Simulation summary

Q: What does PBEsol give for a film, in (100) orientation, of Ba₂SrS₃ (≈11-Å-thick layer, film plane {110} in the underlying cubic frame, outermost Ba exchanged for Pb)?
A: The electron affinity is 3.72 eV.

Task: estimate the HSE06 result for tin on the aluminum site in ZrRuAl (P31m, #157) (1 in every 9 substituted).
Answer: density of states within about 0.4 eV of the Fermi level 0.523 states/eV per atom

Q: What does r2SCAN+rVV10 shifted to the HSE06 gap give for KNaBr₂ (R3̄m, #166)?
A: The onset of direct absorption at 1 per μm is 5.54 eV, the calculated onset above band gap is 0.01 eV, the onset of direct absorption at 10 per μm is 6.28 eV, the direct absorption at 589 nm is 0.00 per μm and the efficiency of an ideal solar cell 0.5 μm thick by direct absorption is 0.0 %.

Task: estimate the r2SCAN+U+rVV10 result for NiMn₂O₈ (P3̄, #147) (temperature: 300 K).
Answer: lattice thermal conductivity (a) 3.9 W/(m K), lattice thermal conductivity (b) 3.9 W/(m K) and lattice thermal conductivity (c) 1.3 W/(m K)

Task: estimate the r2SCAN result for silica with a TaZn metal gate (remark: a learned potential made the glass).
Answer: effective work function 4.00 eV, work function of the parted electrode 4.06 eV and unrelaxed work of separation 0.583 J/m²

Q: What does PBEsol give for B2 IrAl (Pm-3m) (-0.75% uniaxial strain along [001])?
A: The energy relative to the unstrained cell is 0.773 meV/atom and the uniaxial stress, positive in tension is -2.228 GPa.

Q: What does r2SCAN+rVV10 give for La₃SbAs (Pnma, #62)?
A: The calculated band gap with spin-orbit coupling is 0.00 eV.

Q: What does r2SCAN+rVV10 give for C₁₄H₁₈MgO₆ (P2₁/c, #14)?
A: The shear modulus is 10.6 GPa, the Young's modulus is 25.2 GPa, the Poisson ratio is 0.19, the density is 1.52 g/cm³, the hydrostatic bulk modulus is 10.9 GPa and the universal anisotropy index is 1.7.

Task: estimate the HSE06 result for a disordered solid solution of Si₀.₃₃₃Ge₂.₆₆₇N₄ (P6₃/m, #176).
Answer: calculated band gap 3.97 eV

Q: What does r2SCAN + spin-orbit coupling give for holes in Sr2MgH6 (P-3m1)?
A: The Seebeck coefficient at 300 K (doping 1e+18 per cm³) is 610 μV/K, the Seebeck coefficient at 300 K (doping 1e+19 per cm³) is 413 μV/K, the Seebeck coefficient at 300 K (doping 1e+20 per cm³) is 222 μV/K and the Seebeck coefficient at 300 K (doping 1e+21 per cm³) is 58 μV/K.

Task: estimate the r2SCAN result for HfNbMoZn (P4mm, #99).
Answer: volume 17.2 Å³/atom

Task: estimate the r2SCAN result for Rb₂InBiCl₆ (R3, #146).
Answer: lowest optical phonon at the zone centre (negative if imaginary) 41.57 cm⁻¹, mean electronic relative permittivity 3.575 and long-wavelength refractive index (mean over directions) 1.891

Task: estimate the r2SCAN result for Ir₂Ge₅ (C2/c, #15).
Answer: resistivity times mean free path along worst axis 29.6 ×10⁻¹⁶ Ω m²

Q: What does OFR2 give for TaCo₂Al (Fm3̄m, #225) (-1% (110) biaxial strain)?
A: The density of states within about 0.2 eV of the Fermi level is 0.227 states/eV per atom, the mean Fermi velocity is 4.358 10⁵ m/s, the spin polarisation near the Fermi level is 99.85 %, the largest spin moment on one atom is 1.042 μB, the energy relative to the unstrained cell is 3.858 meV/atom and the mean in-plane stress, positive in tension is -4.555 GPa.
When unstrained TaCo2Al (Fm-3m) is measured, the ordered moment is 0.75 μB (for Co).

Q: What does r2SCAN give for Ca3TmRh8 (R3m) (remark: 4f moments left out)?
A: The net magnetic moment is 0.00 μB/atom.

Q: What does r2SCAN with HSE06 band edges give for chlorine on the oxygen site in cation-ordered rocksalt Li₃NbO₄ (24g site at (0.12, 0.12, 0.64))?
A: The transition level above valence band (+1/0) is 4.45 eV and the transition level above valence band (0/-1) is 4.75 eV.